Simulation summary

When ScCr3O9 in Cc is calculated with r2SCAN+U, the E_above_hull is 129 meV/atom and the mass per unit volume is 2.75 g/cc. We ran DFT (LDA) on ordered Ba0.5Sr0.5F in R-3m (remark: doubtful: it includes the strain energy of another functional's geometry) and found that its E_f is -3.02 eV/atom. When the Sn_{Si}-V_{Si} associate in silicon is calculated with hybrid DFT (HSE06), the E_bind (positive if bound) for Fermi energy at the valence band edge is 1.22 eV, the E_bind (positive if bound) for Fermi energy at mid-gap is 1.24 eV and the E_bind (positive if bound) for neutral pair from neutral constituents is 1.24 eV. We ran DFT (r2SCAN) on MgGe(BO3)2 in R-3 and found that its minimum boron–oxygen bond distance d_min is 1.38 angstrom, its minimum germanium–oxygen bond distance d_min is 1.90 angstrom and its minimum magnesium–oxygen bond distance d_min is 2.11 angstrom. In experiments on NaSi (C2/c), the bulk modulus is 24 GPa (powder, Murnaghan equation of state). We ran DFT (r2SCAN) on sodium silicide in C2/c and found that its B0 is 21 GPa. We ran r2SCAN+rVV10 on a-La–Ti–O (19.4 at.% La, 17.2 at.% Ti and 63.4 at.% O) (remark: a learned potential made the glass; this method failed its lab check; its conductivities tend to be low) and found that its harmonic Allen-Feldman heat conductivity at 300 K is 0.788 W/(m K) and its α(300 K) is 0.344 mm²/s. When BaGdCuSe3 in Cmcm is calculated with r2SCAN+rVV10 and PBEsol, the highest infrared-active longitudinal optical mode frequency is 212 cm-1. We ran r2SCAN + SOC on La5As4N in I4 and found that its band gap Eg including spin-orbit coupling (r2SCAN) is 0.12 eV. We ran DFT (r2SCAN) on the Ga_Mg–Mg_Ga double antisite in Mg2GaPN4 in Pmn2_1 (charge: 0) and found that its formation energy of a close antisite pair is 0.17 eV. When NbRe5Te8 in P1 is calculated with r2SCAN+rVV10, the calculated electronic band gap is 0.67 eV. When a nanosheet of MnCoS2 in P-4m2 (2L) is calculated with r2SCAN+D3(BJ), the cleaving energy is 0.46 J/m². When Li6CdPb in R-3m is calculated with DFT (r2SCAN), the 4d-projected local density of states at the Fermi level per eV per cadmium atom is 0.003, the 6s-projected local density of states at the Fermi level per eV per lead atom is 0.059 and the 6p-projected local density of states at the Fermi level per eV per lead atom is 0.73. When SnNb3S6 (hexagonal, Sn-intercalated NbS2) is measured, the density is 4.707 g/cm³ (calculated from X-ray cell). When SnNb3S6 in P6_3/mcm is calculated with DFT (r2SCAN), the modulus of elasticity in shear is 44.3 GPa, the Young modulus is 108 GPa, the negative ratio of transverse to axial strain is 0.22, the mass per unit volume is 4.60 g/cc, the bulk modulus is 61.3 GPa and the universal anisotropy index (5G_V/GR + KV/KR − 6) is 0.78. When Ti2Ni9Cu in P4/mmm is calculated with DFT (r2SCAN), the real dielectric function ε1(633 nm) is -8.2 and the imaginary dielectric function ε2(633 nm) is 33. When GeGaAsSe in P3m1 (on the lattice of GeGaAsS) is calculated with r2SCANh, the calculated electronic band gap is 1.06 eV. We ran DFT (r2SCAN) on TiCoIn in Cmcm and found that its Néel temperature TN is 218 K, its mean-field transition temperature TMF is 366 K, its Weiss temperature is 252 K, its magnon bandwidth is 324 meV and its maximum magnon velocity v_max is 50 km/s.